| crystal | space group | system | method | remark | result | expt. |
|---|---|---|---|---|---|---|
| LiCo$_5$S$_8$ | F$\bar{4}$3m | - | DFT (r2SCAN) | - | lattice vibrational entropy at 50 K 14 J/(mol K); lattice vibrational entropy at 100 K 66 J/(mol K); lattice vibrational entropy at 200 K 200 J/(mol K); lattice vibrational entropy at 298 K 311 J/(mol K); lattice vibrational entropy at 600 K 535 J/(mol K); lattice vibrational entropy at 1000 K 710 J/(mol K) | - |
| Ni$_3$CuZn$_2$ | P4/mmm | - | DFT (r2SCAN) | - | distance to the convex hull 25 meV per atom; atomisation energy per atom 3.61 eV per atom; electronic density of states at the Fermi level N(E$_F$) 0.38 per eV per atom; band-structure Sommerfeld coefficient γ$_{band}$ 5.34 mJ/(mol K²); crystallographic density D$_x$ 9.06 g cm⁻³ | - |
| BaNiPF | P4/nmm | (001) in-plane biaxial strain of -1.6% | PBEsol+DMFT | - | Sommerfeld constant 3.484 mJ/(mol K²) | - |
| C15 NbCr$_2$ | - | - | PBEsol+DMFT | - | Sommerfeld constant 11.247 mJ/(mol K²) | - |
| Cu$_4$Au$_5$Al | P4/mmm | - | DFT (r2SCAN) | - | distance to the convex hull 20 meV per atom; atomisation energy per atom 3.75 eV per atom; electronic density of states at the Fermi level N(E$_F$) 0.28 per eV per atom; band-structure Sommerfeld coefficient γ$_{band}$ 6.6 mJ/(mol K²); crystallographic density D$_x$ 14.23 g cm⁻³; SOC-corrected formation energy -0.133 eV per atom | - |
| TiZnGa$_2$ | P4/mmm | - | PBEsol+DMFT | - | Sommerfeld constant 2.952 mJ/(mol K²) | - |
| Ni2SbTe | P-6m2 | - | r2SCAN, harmonic | - | edge wavenumber ratio ν$_{high}$/ν$_{low}$ for the first gap in the r2SCAN lattice vibration spectrum (1 in the absence of a gap) 1; r2SCAN ZPE 25.4 meV per atom; vibrational entropy S$_{vib}$ at 298 K (r2SCAN) 149.2 J/(mol K) | - |
| CrMn6Ga3 | P21/m | - | DFT (r2SCAN) | - | distance to the convex hull 36 meV per atom; atomisation energy per atom 3.28 eV per atom; electronic density of states at the Fermi level N(E$_F$) 0.49 per eV per atom; band-structure Sommerfeld coefficient γ$_{band}$ 11.5 mJ/(mol K²); crystallographic density D$_x$ 6.76 g cm⁻³ | - |
| Ti$_2$NbAl$_5$ | I4/mmm | - | DFT (r2SCAN) | - | lowest optical phonon frequency at Γ (imaginary shown as negative) 160.8 cm^-1; average linear thermal expansion coefficient at 300 K 8.990 ppm/K; average Grüneisen parameter at 300 K 1.475; heat capacity C$_p$ at 300 K 180.64 J/(mol K); absolute entropy at 298.15 K 185.20 J/(mol K) | - |
| ordered ZrSiSe$_{0.25}$S$_{0.75}$ | I4mm | - | DFT (PBEsol) | - | average linear thermal expansion coefficient at 300 K 7.915 ppm/K; average Grüneisen parameter at 300 K 1.445; heat capacity C$_p$ at 300 K 66.90 J/(mol K); absolute entropy at 298.15 K 71.49 J/(mol K) | - |
| Na$_2$Ti$_6$O$_{13}$ | C2/m | - | DFT (r2SCAN) | - | lattice vibrational entropy at 50 K 27 J/(mol K); lattice vibrational entropy at 100 K 101 J/(mol K); lattice vibrational entropy at 200 K 262 J/(mol K); lattice vibrational entropy at 298 K 405 J/(mol K); lattice vibrational entropy at 600 K 716 J/(mol K); lattice vibrational entropy at 1000 K 970 J/(mol K) | standard entropy = 398.6 J/(mol K) (powder, 298.15 K, low-temperature calorimetry by Stuve) |
| amorphous Hf52Ti48 oxide | - | - | r2SCAN+rVV10 | a learned potential made the glass | vibrational entropy S$_{vib}$ at 300 K 2.26 k_B per atom; E$_{ZPE}$ 71.3 meV per atom | - |
| TiRe2S4Se2 | P3m1 | at 1 GPa | PBEsol+DMFT | - | Sommerfeld constant 14.229 mJ/(mol K²) | - |
| Pd7Hg | Fm-3m | - | PBEsol+DMFT | - | Sommerfeld constant 32.456 mJ/(mol K²) | - |
| Ca4TiN4 | P-1 | - | DFT (r2SCAN) | - | molar heat capacity at constant volume at 50 K 20.7 J/(mol K); molar heat capacity at constant volume at 100 K 73.8 J/(mol K); molar heat capacity at constant volume at 200 K 146.7 J/(mol K); molar heat capacity at constant volume at 298 K 180.0 J/(mol K); molar heat capacity at constant volume at 600 K 211.5 J/(mol K); molar heat capacity at constant volume at 1000 K 219.6 J/(mol K) | - |
| Pr$_5$Rh$_4$Sn$_{10}$ | P4/mbm | - | DFT (r2SCAN) | 4f levels left out | distance to the convex hull 0.0 meV per atom; electronic density of states at the Fermi level N(E$_F$) 0.46 per eV per atom; band-structure Sommerfeld coefficient γ$_{band}$ 20.5 mJ/(mol K²); crystallographic density D$_x$ 8.21 g cm⁻³; SOC-corrected formation energy -0.796 eV per atom | - |
| MgSn$_3$ | Pm$\bar{3}$m | - | DFT (r2SCAN) | - | distance to the convex hull 186 meV per atom; atomisation energy per atom 2.78 eV per atom; electronic density of states at the Fermi level N(E$_F$) 0.34 per eV per atom; band-structure Sommerfeld coefficient γ$_{band}$ 3.20 mJ/(mol K²); crystallographic density D$_x$ 6.19 g cm⁻³; SOC-corrected formation energy 0.093 eV per atom | - |
| YFe4Ga | F-43m | - | DFT (r2SCAN) | - | distance to the convex hull 252 meV per atom; atomisation energy per atom 4.27 eV per atom; electronic density of states at the Fermi level N(E$_F$) 0.67 per eV per atom; band-structure Sommerfeld coefficient γ$_{band}$ 9.42 mJ/(mol K²); crystallographic density D$_x$ 7.02 g cm⁻³ | - |
| CaSnO$_3$ | Cmcm | - | PET-OMAD-S (machine-learned potential) | - | lowest optical phonon frequency at Γ (imaginary shown as negative) 87.36 cm^-1; average linear thermal expansion coefficient at 300 K 9.434 ppm/K; average Grüneisen parameter at 300 K 1.434; heat capacity C$_p$ at 300 K 100.70 J/(mol K); absolute entropy at 298.15 K 97.75 J/(mol K) | CaSnO3 (Pnma): standard entropy = 83.7 J/(mol K) (298 K) |
| Ca$_2$Co$_4$B$_4$ON | Cmmm | -1.2% [100] uniaxial strain | PBEsol+DMFT | - | Sommerfeld constant 20.03 mJ/(mol K²) | - |
| A15 Ta$_3$Sb | - | - | DFT (r2SCAN) | - | molar heat capacity at constant volume at 50 K 33.2 J/(mol K); molar heat capacity at constant volume at 100 K 70.8 J/(mol K); molar heat capacity at constant volume at 200 K 90.8 J/(mol K); molar heat capacity at constant volume at 298 K 95.6 J/(mol K); molar heat capacity at constant volume at 600 K 98.8 J/(mol K); molar heat capacity at constant volume at 1000 K 99.2 J/(mol K) | - |
| Ru$_2$Pt$_3$ | R$\bar{3}$m | - | DFT (r2SCAN) | - | distance to the convex hull 18 meV per atom; atomisation energy per atom 5.94 eV per atom; electronic density of states at the Fermi level N(E$_F$) 1.01 per eV per atom; band-structure Sommerfeld coefficient γ$_{band}$ 11.85 mJ/(mol K²); crystallographic density D$_x$ 17.9 g cm⁻³; SOC-corrected formation energy -0.004 eV per atom | - |
| Sc4Cu2AgZn | R-3m | - | DFT (r2SCAN) | - | distance to the convex hull 17 meV per atom; atomisation energy per atom 3.82 eV per atom; electronic density of states at the Fermi level N(E$_F$) 0.70 per eV per atom; band-structure Sommerfeld coefficient γ$_{band}$ 13.12 mJ/(mol K²); crystallographic density D$_x$ 5.50 g cm⁻³ | - |
| CuF3 | Im-3 | - | DFT (r2SCAN) | - | lattice vibrational entropy at 50 K 4.0 J/(mol K); lattice vibrational entropy at 100 K 19.6 J/(mol K); lattice vibrational entropy at 200 K 55.2 J/(mol K); lattice vibrational entropy at 298 K 85.2 J/(mol K); lattice vibrational entropy at 600 K 147.2 J/(mol K); lattice vibrational entropy at 1000 K 196.8 J/(mol K) | - |